Simulation summary

Q: What does r²SCAN give for Ba<sub>2</sub>MgMoO<sub>6</sub> in Fm-3m, No. 225?
A: The density ρ is 6.15 g/cm^3, the formation energy with respect to competing phases is -38 meV/atom and the cohesive energy per atom is 5.73 eV atom⁻¹.

Q: What does LDA give for carbon bisulfide in Cmce, No. 64 (at 1.5 GPa)?
A: The cell volume per atom is 19.7 Å^3/atom.

Q: What does r²SCAN give for Hf<sub>2</sub>AlGe in P2<sub>1</sub>/m, No. 11?
A: The ratio of absorption cross-section to particle volume for a small sphere suspended in water at wavelengths of 400 to 700 nm is 13 μm²/μm³ and the ratio of absorption cross-section to particle volume for a small sphere suspended in water at wavelengths of 700 to 1350 nm is 6.0 μm²/μm³.

Q: What does r²SCAN give for Mn<sub>3</sub>Zn<sub>11</sub> in Immm, No. 71?
A: The shear modulus G is 52.1 GPa, the modulus of elasticity in tension is 131 GPa, the Poisson's ratio is 0.25, the density ρ is 7.15 g/cm^3, the incompressibility K is 88.0 GPa and the A^U is 0.11.

Q: What does r²SCAN give for a configurationally random alloy of Ca<sub>2</sub>Ge<sub>0.75</sub>Si<sub>0.25</sub>O<sub>4</sub> in Pnma, No. 62?
A: The cell volume per atom is 14.2 Å^3/atom.

Task: estimate the r²SCAN+rVV10 result for amorphous NbTiO<sub>x</sub> (Nb:Ti = 76:24) (remark: a learned potential made the glass).
Answer: amorphous limit of thermal conductivity (Cahill–Pohl) at 300 K 0.90 W/m-K, high-temperature limit of the Cahill-Pohl minimum thermal conductivity 1.0 W/m-K, P-wave velocity V<sub>P</sub> 4.99 km s⁻¹ and shear wave speed 2.69 km s⁻¹

Task: estimate the PBEsol result for MoPt<sub>2</sub> in Immm, No. 71.
Answer: cell volume per atom 14.9 Å^3/atom
Experimentally, it has a volume of 15.06 Å³/atom (diffraction).

Task: estimate the r²SCAN result for RhInSn in F-43m, No. 216.
Answer: per-atom electron population of the occupied Sn(5s) states 1.3, occupied Sn 5s band center relative to the Fermi level -7.80 eV, per-atom electron population of the occupied Sn(5p) states 2.5 and occupied Sn 5p band center relative to the Fermi level -3.42 eV